formula; space group; case; theory; remark; result; observed
triclinic C9H10N4S2; P-1; V_H defect, Wyckoff position 2i (0.13, 0.06, 0.0); r2SCAN+rVV10 with HSE06 band edges; further charges may be stable; "number of singly occupied orbitals in the 0 charge state 1; number of singly occupied orbitals in the -1 charge state 0.00"; -
rhombohedral ordered PbSe0.5S0.5; R-3m; -; r2SCAN+rVV10; -; "modulus of the sulfur nuclear quadrupole coupling e²Qq/h 1.36 MHz; highest-frequency S NQR line 0.679 MHz"; -
cubic ordered Ge0.125Si0.875; P-43m; -; r2SCAN+rVV10; -; bulk modulus 96 GPa; -
C15 Rh2Lu; Fd-3m; -; r2SCAN+D3; -; lattice parameter a 7.380 Å; a = 7.416 Å (diffraction)
monoclinic Ti6CP2; C2/m; -; r2SCAN; -; "unscreened Drude plasma energy 3.00 eV; minimum unscreened plasma energy over polarizations 2.14 eV; lowest volume plasmon energy Ep 19.76 eV; solar absorptivity of the opaque material 47 %; luminous transmittance T_lum for a 10 nm thin film 23 %; width of the hyperbolic frequency range 0.00 eV"; -
cubic Pd3SrO4; Pm-3n; -; r2SCAN + spin-orbit coupling; The undoped crystal's own electrons and holes change the coefficient by 10 μV/K or more up to 10²⁰ per cm³ at 300 K, up to 10²¹ at 600 K and up to 10²¹ at 900 K, and the second set's often at heavier doping and lower temperature too. Those values, of which some even have their sign reversed, hang on the overlap, and on giving electrons and holes the same relaxation time. r2SCAN can close a real gap; "intrinsic S at 300 K -11 uV/K; intrinsic S at 600 K 17 uV/K; intrinsic S at 900 K 23 uV/K"; -
rhombohedral TiBaO3; R3m; Ni_Ba defect; DD-RSH-CAM; -; "zero-phonon line for electron capture in charge state +1 4.07 eV; reorganization energy for electron capture by the q = +1 defect 1.19 eV; mean phonon energy Eph for capture of an electron by the +1 charge state 69 meV; lower bound to the Huang-Rhys S factor for electron capture at a centre in charge state +1 17.3; classical electron capture barrier ΔEb (initial charge +1) 1.74 eV; luminescence band maximum for radiative capture of an electron by the defect with charge +1 2.88 eV"; -
cubic AgNi3N; Pm-3m; -; r2SCAN; -; "modulus of rigidity 75 GPa; modulus of elasticity in tension 202 GPa"; -
Ti2Mn3Ge; R-3m; -; r2SCAN + spin-orbit coupling; -; net spin magnetization 0.14 T; -
hexagonal Ga2Ir3Sr; P6/mmm; -; r2SCAN; -; "elastic stiffness C11 259 GPa; elastic stiffness C12 91.8 GPa; elastic stiffness C13 124 GPa; elastic stiffness C33 306 GPa; elastic stiffness C44 85.0 GPa"; -
HgVO3; P-1; -; r2SCAN+rVV10; -; "valence-band density-of-states effective mass 3.0 m_0; Nv at 300 K 1.3e+20 cm⁻³; valence-band separation Ev1 − Ev2 0.88 eV"; -
CuIn0.35Al0.65Te2; I-42d; random substitutional alloy; r2SCAN+rVV10; -; "avg. NN spacing (In–Te) 2.79 Å; avg. NN spacing (Al–Te) 2.64 Å"; -
Zn in Cu at 800 K; -; -; r2SCAN; -; "free energy change per solute atom on segregation from the bulk to grain boundaries -0.144 eV; E_seg at the most stable site -0.183 eV; volume change per solute atom 1.91 Å³"; -
CsKGa2Cl8; R-3; -; r2SCAN+rVV10; -; "E_hull 5 meV atom⁻¹; atomization energy per atom 3.33 eV per atom; calculated density 2.75 g/cm3"; -
luzonite Ga0.75Al0.25As; -; Si_Ga defect; r2SCAN with HSE06 band edges; -; "(0/1+) defect level above the top of the valence band 1.65 eV; (0/1+) defect level below the bottom of the conduction band 0.01 eV"; -
Na2UGeSe4; P2/m; -; r2SCAN+rVV10; -; "conduction-band density-of-states effective mass 4.2 m_0; Nc at 300 K 2.2e+20 cm⁻³; energy separation to the next conduction band of the same spin 0.13 eV; effective mass of holes 1.6 m_0; valence-band density-of-states effective mass 4.6 m_0; Nv at 300 K 2.5e+20 cm⁻³"; -
In3AlP4; P-43m; Si on Al's site; HSE06; -; "(0/1+) defect level above the top of the valence band 1.99 eV; (0/1+) defect level below the bottom of the conduction band 0.02 eV"; -
(201)-oriented orthorhombic ordered Ba0.25Sr0.75O surface; Cmmm; BaSr3O4 termination above BaSr3O4, from the bulk band edges; HSE06; -; surface electron affinity (EA) 0.1 eV; -
orthorhombic Co2La3Ge3; Cmcm; -; r2SCAN; -; DOS(EF) 0.42 per eV per atom; -
Mn3FeB4; Pm; -; r2SCAN; -; "elastic stiffness C11 483 GPa; elastic stiffness C12 121 GPa; elastic stiffness C13 90.0 GPa; elastic stiffness C22 540 GPa; elastic stiffness C23 161 GPa; elastic stiffness C33 367 GPa"; -
orthorhombic MgCaRaP2; Cmc21; -; r2SCAN+rVV10; -; "principal component of the electric field gradient at the magnesium site 0.94 ×10²¹ V/m²; asymmetry parameter of the electric field gradient at Mg 1; modulus of the magnesium nuclear quadrupole coupling e²Qq/h 4.53 MHz; highest-frequency Mg NQR line 1.20 MHz"; -
tetragonal GaAg2SrS4; I-42m; -; r2SCAN; -; "unscreened Drude plasma energy 2.16 eV; minimum unscreened plasma energy over polarizations 1.56 eV; lowest volume plasmon energy Ep 1.20 eV; transparency bandwidth above the plasmon resonance 0.00 eV; solar absorptivity of the opaque material 78 %; luminous transmittance T_lum for a 10 nm thin film 78 %"; -
orthorhombic UY4P5; Immm; -; r2SCAN; -; "yttrium 4d occupation number per atom 2.0; uranium 6d occupation number per atom 2.6; uranium 5f occupation number per atom 2.9; occupied U 5f band center relative to the Fermi level -0.79 eV; phosphorus 3p occupation number per atom 3.9; occupied P 3p band center relative to the Fermi level -2.68 eV"; -
C10H11Cl5N2Re; P21/m; -; r2SCAN+rVV10; -; "conduction-band density-of-states effective mass 11 m_0; Nc at 300 K 9.2e+20 cm⁻³; energy separation to the next conduction band of the same spin 0.01 eV; effective mass of holes 18 m_0; valence-band density-of-states effective mass 13 m_0; Nv at 300 K 1.2e+21 cm⁻³"; -
monoclinic TcCuCl6; C2/m; -; r2SCAN+U+rVV10; -; E_form -0.9 eV per atom; -
triclinic PdC10N2H10Cl6; P-1; -; r2SCAN+rVV10; -; "carbon 2p occupation number per atom 2.6; occupied C 2p band center relative to the valence band maximum -5.74 eV; chlorine 3p occupation number per atom 5.4; occupied Cl 3p band center relative to the valence band maximum -2.48 eV"; -
a-Fe63B25Zr12; -; -; r2SCAN; a learned potential made the glass; "mass density (ρ) 7.100 g/cm3; E_form -0.061 eV per atom"; -
trigonal Cs2PtC2(10-10) on a hexagonal ZnO(11-20) substrate; -; -; r2SCAN+rVV10; -; "ideal work of separation 0.466 J/m²; d_min (film–substrate) 3.08 Å; interface dipole -2.50 eV"; -
greenockite (CdS); -; -; PBEsol; -; "direction-averaged lattice contribution to the thermal conductivity at 300 K 14.26 W m-1 K-1; lattice thermal conductivity κ⊥ (normal to c) at 300 K 13.87 W m-1 K-1; κL along the c axis at 300 K 15.05 W m-1 K-1; average κL at 300 K (isotopically pure) 15.00 W m-1 K-1"; thermal conductivity = 20 W/(m K) (300 K, approximate), thermal conductivity = 14 W/(m K) (greenockite, in the basal plane), thermal conductivity = 20 W/(m K) (along c, 300 K)
monoclinic Sn2Zr3Se8; C2/m; N_Se defect, Wyckoff position 4i (0.11, 0, 0.4), at the chemical potential limit that most favours the defect; r2SCAN+rVV10 with HSE06 band edges; -; "defect formation energy of the 0 charge state for EF at the valence band edge 1.26 eV; defect formation energy of the -1 charge state for EF at the valence band edge 1.26 eV"; -
RbAgS; P-6m2; -; LDA; -; V/N 25 Å^3/atom; -
triclinic C6H11NO2; P-1; ε_[010] = +1.5%, uniaxial; r2SCANh; doubtful: a label or description may not fit the structure that was computed; calculated energy band gap 6.3 eV; -